Simulation summary

Q: What does r2SCAN+rVV10 give for a-In33.9Si3.2Mg2.8O60.1 (remark: a learned potential made the glass; this method failed its lab check; its conductivities tend to be low)?
A: The κAF(600 K) is 0.834 W m-1 K-1.

Task: estimate the GGA-PBEsol result for RbGaSbH (space group P3m1, No. 156).
Answer: conduction-band effective mass 0.06 m0

Task: estimate the PET-MAD-S 1.6 (machine-learned potential) result for Ba2AuN (space group R3m, No. 160).
Answer: wavenumber of the lowest-lying optical phonon at the Brillouin zone centre (negative if imaginary) 44.29 cm-1

Q: What does r²SCAN give for neutral V_Ni in ZrNi4In (space group F-43m, No. 216) (Ni-rich)?
A: The formation energy before relaxation is 1.64 eV.

Task: estimate the r²SCAN result for AgCuAsS4 (space group I-4).
Answer: atomic volume 22.6 Å^3/atom

Task: estimate the r2SCAN+rVV10 result for K2LiInAs2 (space group Cmce, No. 64) (at T = 300 K).
Answer: median phonon mean free path for heat conduction 26 nm, v_median of heat-carrying phonons 2.0 km/s and median lifetime of heat-carrying phonons 11 ps

Q: What does r²SCAN give for RhTi3Se6 (space group R-3, No. 148)?
A: The atomic volume is 19.9 Å^3/atom.

Q: What does r2SCAN+rVV10 give for LiBaLaBr6 (space group P-31c)?
A: The normalized first moment of the occupied Br 4p projected density of states about the VBM is -0.92 eV.

Task: estimate the r²SCAN result for Ti3Ge (space group Cmcm, No. 63).
Answer: ΔHf -0.46 eV atom⁻¹

Q: What does r2SCAN with spin–orbit coupling give for CsK2Na3Cl6 (space group C2/m, No. 12)?
A: The magnitude of the valence-band spin splitting is 0.00 meV, the valence-band linear Rashba/Dresselhaus spin-splitting coefficient is 0.00 eV Å, the spin splitting of the conduction band is 0.00 meV and the spin-splitting strength α in the conduction band is 0.00 eV Å.

Q: What does HSE give for PuSnCl5 (space group P21/m, No. 11)?
A: The calculated Eg (1L) is 3.26 eV.

Q: What does r²SCAN give for ZrTi2Co3 (space group P4/mmm, No. 123)?
A: The ΔHf is -0.35 eV atom⁻¹.

Q: What does r²SCAN give for Sc4Ni3Ga (space group R-3m, No. 166)?
A: The D(EF) is 0.53 per eV per atom.

Task: estimate the r²SCAN result for the (210) surface of Er3AlC (space group Pm-3m).
Answer: surface energy 1.66 J/m²

Task: estimate the r²SCAN result for La4Pd12Zn (space group Im-3m, No. 229).
Answer: ε′(633 nm) 11 and imaginary dielectric function ε2(633 nm) 18

In experiments on Pr4O4Se3 (Amm2), the optical gap is 1.9 eV (roughly, at an unstated temperature, by diffuse reflectance).
Q: What does HSE give for Pr4O4Se3 (space group Amm2) (remark: 4f levels left out)?
A: The calculated lowest direct bandgap is 2.27 eV.